Calculated properties

With DFT (PBEsol), we obtain for Zr3P (No. 62) a theoretical energy band gap of 0.00 eV.

With r2SCAN meta-GGA, we obtain for MoRu3 (No. 194) a theoretical energy band gap of 0.00 eV.

With HSE06 hybrid DFT, we obtain for Zn2Ge2Sb3As (No. 5) a theoretical energy band gap of 0.57 eV.

Measurements on N2 (Pa-3) find an optical gap of 8.5 eV (film, 6 K, VUV absorption). With DD-r2SCANH, we obtain for α-N (No. 205) (pressure: 3 GPa) a theoretical energy band gap of 13.23 eV.

Calculations on Y3Lu3Ta2O14 (No. 5) with r2SCAN+rVV10 yield a theoretical energy band gap of 3.90 eV.

Calculations on Ga7Se10 (I-4) with HSE06 hybrid DFT yield a theoretical energy band gap of 0.82 eV.

With HSE06 hybrid DFT, we obtain for CsRbFeF6 (No. 119) a theoretical energy band gap of 2.07 eV.

In experiments on MgTiO3 (R-3), the band gap is 3.7 eV (298 K). Calculations on LiNbO3-type MgTiO3 (No. 161) with HSE06 hybrid DFT yield a theoretical energy band gap of 5.14 eV.

Calculations on Ti2Ge (No. 140) with r2SCAN meta-GGA yield a theoretical energy band gap of 0.00 eV.

Calculations on CsTlTiBr6 (P312) with HSE06 hybrid DFT yield a theoretical energy band gap of 2.37 eV.

With HSE06 hybrid DFT, we obtain for a disordered solid solution of Pb0.867Zn0.133Se (No. 225) a theoretical energy band gap of 1.19 eV.

Calculations on La2Cu4Ga3Ge (No. 115) with r2SCAN meta-GGA yield a theoretical energy band gap of 0.00 eV.

With r2SCAN meta-GGA, we obtain for Co3S8 (No. 148) a theoretical energy band gap of 0.00 eV.

Experimentally, In0.5Ga0.5N (alloy, wurtzite, P63mc) has a band gap of 1.75 eV (film, 295 K, optical absorption). Calculations on InGaN2 (I-42d) (+1% biaxial strain in the (001) plane, other dimensions held) with r2SCAN0 yield a theoretical energy band gap of 2.24 eV.

With r2SCAN meta-GGA, we obtain for La2PdSn4 (No. 38) a theoretical energy band gap of 0.00 eV.

With HSE06 hybrid DFT, we obtain for Al5N2P3 (No. 160) (in the Ga5N2P3 lattice) a theoretical energy band gap of 0.80 eV.

With GW (G₀W₀@r2SCAN), we obtain for ordered GaCl0.5Br2.5 (No. 6) (remark: doubtful: differences from other cells or methods may come from unequal k-meshes, smearings or other settings) a theoretical energy band gap of 6.41 eV.

With HSE06 hybrid DFT, we obtain for TiPdSi (P21/m) a theoretical energy band gap of 0.00 eV.

Calculations on Rb2ZnPt2O6 (No. 12) with r2SCAN meta-GGA yield a theoretical energy band gap of 2.34 eV.

As measured, CsPb2Cl5 (I4/mcm) has an optical gap of 4.46 eV (powder, diffuse reflectance onset). With HSEsol, we obtain for CsPb2Cl5 (No. 71) a theoretical energy band gap of 4.20 eV.

With HSE06 hybrid DFT, we obtain for Hf3WC4 (No. 221) a theoretical energy band gap of 0.00 eV.

With r2SCAN meta-GGA, we obtain for MgBe6C2N2 (No. 166) a theoretical energy band gap of 2.05 eV.

With HSE06 hybrid DFT, we obtain for AcPdSb (P63/mmc) a theoretical energy band gap of 0.00 eV.

With HSE06 hybrid DFT, we obtain for MgHg4SSe4 (No. 160) a theoretical energy band gap of 0.30 eV.